| crystal | symmetry | case | method | remark | result | experiment |
|---|---|---|---|---|---|---|
| RhSiTe | P21/c | - | r2SCAN meta-GGA | - | shear modulus 79.0 GPa; Young's modulus 196 GPa; Poisson ratio 0.24; density 7.43 g/cm³; hydrostatic bulk modulus 124 GPa; universal anisotropy index 0.47 | - |
| Ca2BiO2(AsO4) | Cmc21 | - | r2SCAN+U, scaled to measurement | - | energy of Mn²⁺'s emission from r2SCAN+U 1.93 eV | - |
| Na2SrV4O12 | P4/nbm | - | r2SCAN meta-GGA | - | energy above hull 0.0 meV/atom; cohesive energy 5.65 eV/atom; density 3.17 g/cm³ | - |
| KAg2SbS3 | P-1 | structure from r2SCAN relaxation | G0W0@r2SCAN | - | theoretical least direct gap 2.86 eV | - |
| Ta2Pd3Se8 | Pbam | Se_i, at the allowed chemical potentials that minimize its formation energy | r2SCAN with HSE06 band edges | - | formation energy with Fermi level at valence band top (charge +2) 1.00 eV; formation energy with Fermi level at valence band top (charge +1) 1.04 eV; formation energy with Fermi level at valence band top (charge 0) 1.15 eV; formation energy with Fermi level at valence band top (charge -1) 2.81 eV | - |
| Pd5SnP | P4/mmm | - | PBEsol+SOC | - | highest phonon energy 42 meV | - |
| BaZnAs2O7 | P21/c | - | r2SCAN meta-GGA | - | electron mass (at 23° from a) 0.49 m_e; electron mass (across that direction) 0.44 m_e | - |
| Pd4Se | P-421c | - | r2SCAN meta-GGA | - | plasma energy 2.6 eV; root mean square Fermi speed 0.31 ×10⁶ m/s; coupling weighted logarithmic mean phonon energy 12 meV; coupling weighted root mean square phonon energy 14 meV; lambda times mean square phonon energy 60 meV²; phonon energy below which half of lambda lies 12 meV | - |
| Mo3GeSi5 | Fmm2 | - | DFT (PBEsol) | - | shear modulus 183 GPa; Young's modulus 426 GPa | - |
| galena (PbS) | - | Mo_i, at the allowed chemical potentials that minimize its formation energy | r2SCAN+rVV10 with HSE06 band edges | further charges may be stable | formation energy with Fermi level at valence band top (charge +6) 1.87 eV; formation energy with Fermi level at valence band top (charge +5) 1.61 eV; formation energy with Fermi level at valence band top (charge +4) 1.38 eV; formation energy with Fermi level at valence band top (charge +3) 1.85 eV; formation energy with Fermi level at valence band top (charge +2) 2.48 eV | - |
| murdochite-type Ni6MnO8 | Fm-3m | - | r2SCAN+U shifted to the HSE06 gap | - | onset of direct absorption at 10 per μm 4.03 eV; direct absorption at 589 nm 0.00 per μm; efficiency of an ideal solar cell 0.5 μm thick by direct absorption 0.5 % | - |
| Fm-3m LaSb(100) on P2/c MgWO4(11-1) | - | - | r2SCAN+rVV10 | - | shortest distance across 2.31 Å; interface dipole -0.46 eV | - |
| CdY3C | Pm-3m | constrained to the MgY3C lattice | HISS | - | density of states within about 0.2 eV of the Fermi level 0.923 states/eV per atom | - |
| RuC4O4I2 | C2/c | - | HSE06 hybrid DFT | - | theoretical band gap 3.35 eV | - |
| Ho(SeO3)Cl | Pnma | - | r2SCAN meta-GGA | - | highest phonon frequency 911 cm-1; highest longitudinal phonon frequency at gamma 911 cm-1; mean phonon frequency 306 cm-1; Debye temperature of the mean phonon frequency 588 K; widest phonon gap 98 cm-1; zero point energy 57.0 meV/atom | - |
| AuO | I41/a | (110) surface, 4.8 Å film | MS0 | - | work function 6.22 eV | - |
| FeIrSi | Pnma | iridium-193 Mössbauer spectra | r2SCAN meta-GGA | - | isomer shift against Ir metal (Ir) 0.03 mm/s | - |
| Ag13In3 | Amm2 | Si_In (next to 11 Ag and 1 In), sublattice concentration 1/6 | DFT (PBEsol) | - | density of states within about 0.4 eV of the Fermi level 0.267 states/eV per atom | - |
| CsCl-type YIr | - | - | PBE+D3 | - | energy of formation -0.79 eV per atom | formation enthalpy -132 kJ/mol (powder, direct synthesis calorimetry at 1473 K) |
| a-AlN | - | Gd_Al | HSE06 hybrid DFT | this method failed its lab check in oxides; a learned potential made the glass; the carrier often lies away from the defect | standard deviation over sites of the transition level above valence band (+1/0) 0.27 eV; standard deviation over sites of the transition level above valence band (0/-1) 0.30 eV | - |
| CrPt6Al | P4/mmm | - | r2SCAN meta-GGA | - | reflectance (450 nm) 63 %; reflectance (550 nm) 60 %; reflectance (633 nm) 60 %; reflectance (650 nm) 60 % | - |
| SrNiSi3 | I4mm | (100) face, 12.4 Å thin film | DFT (PBEsol) | - | work function 3.77 eV | - |
| 2H delafossite AgAlO2 | - | - | r2SCAN meta-GGA | - | lowest optical phonon at the zone centre (negative if imaginary) 47.62 cm⁻¹; mean electronic relative permittivity 5.312; long-wavelength refractive index (mean over directions) 2.305; birefringence (extraordinary less ordinary index) -0.099 | - |
| Na3Sc3Zr2O6N2 | R-3m | - | r2SCAN+rVV10 | - | net moment 0.00 μB per atom | - |